Q: What does HSE06 hybrid DFT give for C10H6AgNO2 in C2/c?
A: The computed band gap Eg is 2.98 eV.

Task: estimate the r2SCAN meta-GGA result for LiHfCoSn in F-43m.
Answer: computed band gap Eg 1.21 eV

Task: estimate the rVV10 result for NaB3O5 in P21/c.
Answer: computed band gap Eg 4.97 eV

Task: estimate the r2SCAN meta-GGA result for HoCuS2 in Pnma (remark: 4f levels left out).
Answer: computed band gap Eg 1.90 eV

Q: What does r2SCAN meta-GGA give for Ba3ReO5Cl2 in Cmcm?
A: The computed band gap Eg is 1.37 eV.

Q: What does r2SCAN meta-GGA give for Pd6AuSb2 in C2/m?
A: The computed band gap Eg is 0.00 eV.

Q: What does MGGAC give for TiGeSe in P4/nmm (on the lattice of HfGeSe)?
A: The computed band gap Eg is 0.00 eV.

Task: estimate the HSE06+D3(BJ) result for CSe2 in Pbcn.
Answer: computed band gap Eg 2.84 eV

Task: estimate the GW (G0W0 from HSE06) result for CrGaF6 in R-3.
Answer: computed band gap Eg 8.02 eV

Task: estimate the DD-r2SCANH result for Li2ScTlS2Se2 in P1 (uniaxially strained by -2.25% along [010]).
Answer: computed band gap Eg 2.98 eV

Q: What does BEEF-vdW give for Ag2ZnIn in Cmmm?
A: The computed band gap Eg is 0.00 eV.

Task: estimate the SOGGA11-X result for Ag2TeI4 in I4/m ((100) plane strained biaxially by +1.6%).
Answer: computed band gap Eg 4.05 eV

Task: estimate the PBE0-1/3 result for Mg2AgH5 in Cmcm.
Answer: computed band gap Eg 3.31 eV

Q: What does GGA-PBEsol give for Ti2NbFe2Pd in I4/mmm?
A: The computed band gap Eg is 0.00 eV.

Task: estimate the optB86b-vdW result for chalcopyrite CdSiP2.
Answer: computed band gap Eg 1.37 eV
In experiments on it, the band gap is 2.2 eV (chalcopyrite, 0 K).

Task: estimate the GGA-PBEsol result for MgTe in F-43m.
Answer: computed band gap Eg 2.35 eV
In the lab, it shows a band gap of 3.5 eV (quoted in the Experimental column of Table 1).

Q: What does r2SCAN meta-GGA give for TaNbWMo in Imm2?
A: The computed band gap Eg is 0.00 eV.

Q: What does PBEsol+DMFT give for the (10-11) surface of CoPt4 in R-3m (4.7 Å film)?
A: The computed band gap Eg is 0.00 eV.

Task: estimate the MS-B86bl result for Ti2PdSi2(100) surface in P4/mbm (9.3 Å thick film).
Answer: computed band gap Eg 0.00 eV

Task: estimate the HSE06 hybrid DFT result for Ca3CoO6 in C2.
Answer: computed band gap Eg 1.56 eV

Q: What does HSE06 hybrid DFT give for Hg3S2 in Fdd2?
A: The computed band gap Eg is 2.04 eV.

Q: What does r2SCAN meta-GGA give for Pd6PtZn5 in Immm?
A: The computed band gap Eg is 0.00 eV.

Q: What does GGA-PBEsol give for Y3GeC in Cmcm?
A: The computed band gap Eg is 0.00 eV.

Q: What does r2SCAN meta-GGA give for Cd2Zn3Se3TeS in Cm?
A: The computed band gap Eg is 0.97 eV.

Q: What does HSE06 hybrid DFT give for a (100) film of YFe4Ge2 (about 7 Å thick, with lead in place of the outermost germanium)?
A: The computed band gap Eg is 0.00 eV.

Task: estimate the r2SCAN meta-GGA result for LaNbSi3 in I4mm.
Answer: computed band gap Eg 0.00 eV

Q: What does rev-vdW-DF2 give for CdBi2S4 in R-3m (-1.5% uniaxial strain along [1-100])?
A: The computed band gap Eg is 0.78 eV.

Q: What does r2SCAN meta-GGA give for PtSn4(100) surface in P4/nbm (9.7 Å thick film)?
A: The computed band gap Eg is 0.00 eV.
Measurements on bulk PtSn4 (orthorhombic PtSn4 type, Ccce) find a band gap of 0 eV (metallic, no gap).

Q: What does r2SCAN meta-GGA give for CaNiO2 in P4/mmm (at a pressure of 12 GPa)?
A: The computed band gap Eg is 0.00 eV.

Q: What does rSCAN give for SrMgSb in I4/mmm?
A: The computed band gap Eg is 0.00 eV.

Task: estimate the PBE0 result for Bi2Fe4O9 in Pbam (on the r2SCAN+U structure).
Answer: computed band gap Eg 4.36 eV
As measured, it has an optical gap of 2.13 eV (mullite-type, powder, direct transition, calcined above 873 K, diffuse reflectance).

Task: estimate the HSE06 hybrid DFT result for Na2CrVSe4 in P2/m.
Answer: computed band gap Eg 1.05 eV